Computed values

r2SCAN and HSE06 run on double perovskite Nd2MgIrO6 finished: static dielectric constant = 16.2
DFT (r2SCAN) run on monoclinic RbGaCl3 (space group C2/m, no. 12) finished: static dielectric constant = 5.3
r2SCAN and HSE06 run on tetragonal KMnP (space group P4/nmm, no. 129) finished: static dielectric constant = 9.6
r2SCAN and r2SCAN+rVV10 run on tetragonal CuZn2GaTe4 (space group I-42m, no. 121) finished: static dielectric constant = 11.5
r2SCAN+D4 run on tetragonal NaCd2InSe4 (space group I-42m, no. 121) finished: static dielectric constant = 8.8
DFT (r2SCAN) run on Ba2HfZrO6 (space group Fm-3m) finished: static dielectric constant = 44.6
r2SCAN+U and HSE06 run on FeP3O9 (space group Cc) finished: static dielectric constant = 7.0
PBE+U run on siderite (FeCO3) (space group R-3c) finished: static dielectric constant = 8.8 [lab value: static permittivity 7 (siderite, mineral, radio to microwave frequency)]
DFT-PBEsol run on trigonal SrMg2S3 (space group P-3m1, no. 164) finished: static dielectric constant = 14.8
DFT (r2SCAN) run on orthorhombic LaCuO3 (space group Pbcm, no. 57) finished: static dielectric constant = 13.9
r2SCAN0 run on brucite Mg(OH)2 (space group P-3m1) finished: static dielectric constant = 6.8 [lab value: static permittivity 8.9 (brucite)]
DFT (r2SCAN) run on geikielite (MgTiO3) (space group R-3), +2% biaxial strain in the (11-20) plane finished: static dielectric constant = 19.1 [lab value: unstrained MgTiO3 (R-3): static permittivity 17 (ceramic, at 1 MHz)]
r2SCAN+U and HSE06 run on bastnaesite cerium fluorocarbonate finished: static dielectric constant = 12.1
DFT (r2SCAN) run on triclinic Be2Al2Si2P5N (space group P1, no. 1) finished: static dielectric constant = 11.4
DFT-PBEsol run on triclinic ordered BaAs2.25P0.75 (space group P1, no. 1) (remark: doubtful) finished: static dielectric constant = 20.8
DFT (r2SCAN) run on calcite-type indium borate (space group R-3c, no. 167) finished: static dielectric constant = 9.4
DFT (r2SCAN) run on brownmillerite-type dicalcium aluminate finished: static dielectric constant = 11.5
DFT-PBEsol run on trigonal CsCdGaCl6 (space group P312, no. 149), on the lattice of CsPbGaCl6 finished: static dielectric constant = 9.0
r2SCAN+rVV10 and HSE06 run on tetragonal ordered FeSe0.5S0.5 (space group P4mm, no. 99) finished: static dielectric constant = 11.9
DFT-PBEsol run on monoclinic Ca2VAsO7 (space group Cm, no. 8) finished: static dielectric constant = 9.0
r2SCAN and r2SCAN+rVV10 run on monoclinic Ag2CdGeTe2Se2 (space group C2, no. 5) finished: static dielectric constant = 13.3
DFT (r2SCAN) run on monoclinic ordered Al0.5Ga0.5SbO4 (space group P2, no. 3), -0.5% biaxial strain in the (001) plane finished: static dielectric constant = 11.4
DFT-PBEsol run on SrThBr6 (space group R-3), +2% biaxial strain in the (0001) plane finished: static dielectric constant = 7.7
r2SCAN and r2SCAN+rVV10 run on hexagonal ordered Ga0.5Al0.5Te (space group P-6m2, no. 187) finished: static dielectric constant = 9.3
DFT-PBEsol run on Mg2Sn2P3Sb (space group C2) (remark: doubtful) finished: static dielectric constant = 13.8
r2SCAN+U and HSE06 run on monoclinic Pr2CoTiO6 (space group P21/c, no. 14) finished: static dielectric constant = 23.9
HSEsol run on X2 phase yttrium orthosilicate finished: static dielectric constant = 10.5 [lab value: static permittivity 10.39 (monoclinic, single crystal, along b, 296 K, multi-mode whispering gallery microwave resonator)]
r2SCAN+U+rVV10 and HSE06 run on CoMnSe2 (space group P-4m2) finished: static dielectric constant = 9.4
DFT (r2SCAN) run on tetragonal Na5Dy4Si4O16F (space group I-4, no. 82) finished: static dielectric constant = 11.3
DFT-PBEsol run on orthorhombic ordered AlP0.4As0.4Sb0.2 (space group Imm2, no. 44) (remark: doubtful) finished: static dielectric constant = 11.8
DFT (r2SCAN) run on In4SnO8 (space group C2/m), -2.4% uniaxial strain along [001] finished: static dielectric constant = 10.2
r2SCAN+D4 run on rhombohedral Ba2SrH3O3Br3 (space group R3, no. 146) finished: static dielectric constant = 8.6